Calculated properties

Compound & Symmetry & Case & Theory & Remark & Result & expt. \\
\hline
orthorhombic YInHf₂O₇ & Imma, no. 74 & - & SevenNet-l3i5 (machine-learned potential) & - & shear modulus (Hill average) 76.54 GPa; Young's modulus (Hill average) 199.0 GPa; Poisson's ratio (Hill average) 0.300; longitudinal speed of sound in a polycrystal 5.875 km/s; transverse speed of sound in a polycrystal 3.141 km/s; elastic Debye temperature 443.2 K & - \\
tetragonal CoRu₂Sb & P4/mmm, no. 123 & - & PET-OMat-S (machine-learned potential) & not the ground state & shear modulus (Hill average) 70.41 GPa; Young's modulus (Hill average) 187.4 GPa; elastic constant C11 301.8 GPa; elastic constant C12 81.71 GPa; elastic constant C13 161.7 GPa; elastic constant C33 250.2 GPa & - \\
tetragonal GaP & P4₂/mnm, no. 136 & - & PBEsol & - & shear modulus (Hill average) 34.45 GPa; Young's modulus (Hill average) 90.05 GPa; energy relative to the zinc blende structure 87.02 meV/atom; Poisson's ratio (Hill average) 0.307; Vickers hardness (empirical estimate) 5.202 GPa & GaP (F-43m): shear modulus = 55.3 GPa (isotropic average of measured elastic constants), Young's modulus = 140 GPa, Poisson's ratio = 0.31 (single crystal), Vickers hardness = 9.4 GPa (50 g load) \\
rhombohedral BaP₂HfO₆ & R3̄m, no. 166 & fixed BaB₂HfO₆ cell & PBEsol & doubtful: a control may not isolate what it is meant to, or may not be quite as described & shear modulus (Hill average) 36.04 GPa; Young's modulus (Hill average) 97.59 GPa & - \\
tetragonal ScPt₅Si & P4/mmm, no. 123 & - & MACE-MPA-0 (machine-learned potential) & - & shear modulus (Hill average) 75.99 GPa; Young's modulus (Hill average) 202.1 GPa; elastic constant C11 275.2 GPa; elastic constant C12 174.4 GPa; elastic constant C13 143.3 GPa; elastic constant C33 310.8 GPa & - \\
hexagonal Mg₂NiAl₃ & P6₃/mmc, no. 194 & - & EAM (force field) & - & shear modulus (Hill average) 26.28 GPa; Young's modulus (Hill average) 71.38 GPa; elastic constant C11 116.7 GPa; elastic constant C12 63.66 GPa; elastic constant C13 67.97 GPa; elastic constant C33 120.6 GPa & - \\
orthorhombic Hg₄CdSe₂Te₃ & Imm2, no. 44 & - & Stillinger-Weber (force field) & - & shear modulus (Hill average) 17.11 GPa; Young's modulus (Hill average) 45.66 GPa; Poisson's ratio (Hill average) 0.334; longitudinal speed of sound in a polycrystal 2.985 km/s; transverse speed of sound in a polycrystal 1.491 km/s; elastic Debye temperature 157.8 K & - \\
tetragonal NbAs & I4₁md, no. 109 & - & HSE06 & - & shear modulus (Hill average) 98.06 GPa; Young's modulus (Hill average) 249.4 GPa; elastic constant C11 305.4 GPa; elastic constant C12 153.5 GPa; elastic constant C13 123.7 GPa; elastic constant C33 245.4 GPa & - \\